DFT-r2SCAN predicts that BaPdCuSb2 [P4/nmm, No. 129] has a colour CIELAB (L*) of 63, a colour CIELAB (a*) of 3, a colour CIELAB (b*) of -9 and a colour CIELAB (C*) of 9. DFT-r2SCAN predicts that IrCu7 [P4/mmm, No. 123] has a resistivity at 300 K of 6.7 μΩ cm. DFT-HSE06 gives C7H5O2Cl [P2_1, No. 4] a theoretical least direct gap of 3.46 eV and a theoretical band gap with spin-orbit coupling of 3.45 eV. r²SCAN + spin-orbit coupling gives holes in Sr2CaP2 [Cmc2_1, No. 36] a Seebeck coefficient at 300 K (doping 1e+18 per cm³) of 506 μV/K, a Seebeck coefficient at 300 K (doping 1e+19 per cm³) of 312 μV/K, a Seebeck coefficient at 300 K (doping 1e+20 per cm³) of 144 μV/K and a Seebeck coefficient at 300 K (doping 1e+21 per cm³) of 42 μV/K. DFT-r2SCAN gives LuCuAsO (103) [P4/nmm, No. 129] a work function of 4.49 eV. DFT-r2SCAN gives NaCa2PuO6 [P2_1/c, No. 14] an energy above hull of 0.0 meV/atom, a cohesive energy of 5.34 eV/atom, a density of 5.42 g/cm³ and a formation energy with spin-orbit coupling of -2.859 eV/atom. DFT-HSE06 predicts that interstitial B in amorphous HfSiO4 (mean over sites) (remark: this method missed its lab check; a learned potential made the glass) has a vertical level above valence band (charge +2 to +3) of 1.25 eV and a vertical level below conduction band (charge +2 to +3) of 4.67 eV. a hybrid's calculation of manganese's light (HSE06 ΔSCF on r²SCAN+U's structure, scaled to measurement) predicts that olivine-type MgAl2S4 has an energy of Mn²⁺'s emission of 1.789 eV.